r²SCAN+rVV10 run on Sr3Th2HfP6 (space group C2/m) finished: conduction-band density-of-states effective mass = 0.64 m₀, Nc at 300 K = 1.3e+19 cm⁻³, energy distance from the lowest conduction band to the next = 0.64 eV, hole mass = 0.47 m₀, hole DOS effective mass = 0.75 m₀, effective density of states at the valence band edge at 300 K = 1.6e+19 cm⁻³
HSEsol run on body-centered cubic barium metal, (001) plane strained biaxially by +3% finished: average volume per atom = 64.6 Å³ per atom [experimental value: unstrained Ba (Im-3m): volume = 62.50 Å³/atom (5 K, diffraction)]
DFT (r2SCAN) run on CsGa3(SeO3)2F6 (space group P63mc) finished: conduction-band density-of-states effective mass = 11 m₀, Nc at 300 K = 9.5e+20 cm⁻³, energy distance from the lowest conduction band to the next = 0.00 eV, hole mass = 16 m₀, hole DOS effective mass = 13 m₀, effective density of states at the valence band edge at 300 K = 1.1e+21 cm⁻³
r²SCAN+rVV10 with HSE06 band edges run on SrY2S4 (space group Cmcm), point defect Cl_S, Wyckoff 4c, x = 0, y = 0.45, z = 0.25, in the chemical potential limit that most favors the defect finished: defect formation enthalpy with the Fermi energy at midgap = -1.19 eV
r²SCAN+rVV10 run on Cd3SnSF6 (space group Pc) finished: D_calc = 6.01 g/cm^3, formation energy with respect to competing phases = 57 meV atom⁻¹, cohesive energy per atom = 3.57 eV/atom
DFT (r2SCAN) run on Mn4FeGe3 (space group P-31m), point defect Mn_i^0, cell size N_atoms = 32 finished: near-Fermi-level density of states (DOS, window half-width ≈ 0.4 eV) = 0.479 states/eV per atom, spin polarisation near the Fermi level = -17.55 %, net spin magnetisation per cell = 60.77 Bohr magnetons, maximum site-projected spin moment = 3.535 Bohr magnetons
hybrid DFT (HSE06) run on Cs3K2AgSb2 (space group R-3m), under biaxial strain of -4.5% in the (0001) plane, other dimensions fixed finished: theoretical minimum direct energy gap = 2.210 eV, E_strained − E_unstrained = 23.20 meV atom⁻¹, avg. in-plane stress (+ = tension) = -2.182 GPa
DFT (r2SCAN) run on strontium orthoarsenate (Sr3(AsO4)2) (space group R-3m) finished: average volume per atom = 13.9 Å³ per atom
r²SCAN+rVV10 run on Ba2Rh2Sb (space group C2/c) finished: reflectivity at 450 nm = 44 %, reflectivity at 550 nm = 50 %, reflectivity at 633 nm = 51 %, reflectivity at 650 nm = 52 %
DFT (r2SCAN) run on RuSi4P4 (space group P1), temperature: 300 K finished: lattice thermal conductivity = 41 W m⁻¹ K⁻¹, phonon thermal conductivity of the isotopically pure crystal = 43 W m⁻¹ K⁻¹, lattice thermal conductivity including grain-boundary scattering (100 nm grains) = 15 W m⁻¹ K⁻¹, thermal diffusivity α (lattice only) = 21 mm²/s, constant-volume heat capacity = 1.98 MJ/(m³ K), heat-capacity-weighted anharmonic phonon linewidth as a percentage of frequency = 0.27
DFT (r2SCAN) run on La2Ir4Sb3As (space group P-4m2) finished: unscreened plasma energy of the conduction electrons = 3.06 eV, smallest eigenvalue of the unscreened plasma frequency tensor = 2.10 eV, lowest bulk plasmon energy = 16.57 eV, αs (opaque sample) = 51 %, daylight transmission at 10 nm thickness = 30 %, hyperbolic window width = 0.00 eV
DFT-PBEsol run on Ba5SrTe2Se4 (space group C2/m) (remark: doubtful) finished: conduction-band effective mass = 0.38 m₀